First-principles data

[HSE06 hybrid DFT] germanium phosphide (GeP) (P-3m1): calculated band gap = 0.0 eV [experimental value: GeP (C2/m): band gap = 0.9 eV]
[r2SCAN meta-GGA] Al4Os4Ge3 (P-4c2): calculated band gap = 1.0 eV
[optB88-vdW] In2Ga2P3As (Pm), +0.75% biaxial strain in the (001) plane: calculated band gap = 0.0 eV
[HSE12] SbB4P3As2 (R3m), under 6 GPa pressure: calculated band gap = 0.0 eV
[HSE06 hybrid DFT] LuAP (LuAlO3) (R-3c): calculated band gap = 7.0 eV
[HSE06 hybrid DFT] BaSeF (C2/m): calculated band gap = 2.9 eV
[HSE06 hybrid DFT] Bi2NiMnO6 (C2/c): calculated band gap = 2.2 eV
[r2SCAN+rVV10] InSbS (P2_1/m), at the lattice parameters of InAsS: calculated band gap = 0.0 eV
[HSE06 hybrid DFT] Bi4Sr8H2O (I4/mmm): calculated band gap = 1.5 eV
[AM05] Al2Ga2N3As (Cm): calculated band gap = 0.0 eV
[HSE06 hybrid DFT] CaSrCs2Cl6 (Fm-3m): calculated band gap = 6.5 eV
[LAK] monoclinic copper(II) fluoride: calculated band gap = 1.7 eV
[HSE06 hybrid DFT] IrRhCa2N2 (Pmmm): calculated band gap = 0.0 eV
[HSE06 hybrid DFT] Ga3AlCa4O10 (Fmm2): calculated band gap = 4.4 eV
[SCAN+rVV10] Mn2B2Si (Cmmm) (remark: doubtful: the cell isn't fully relaxed): calculated band gap = 0.0 eV
[HSE06 hybrid DFT] AlGaSb2 (P3m1), under uniaxial strain of -1% in the [0001] direction: calculated band gap = 0.8 eV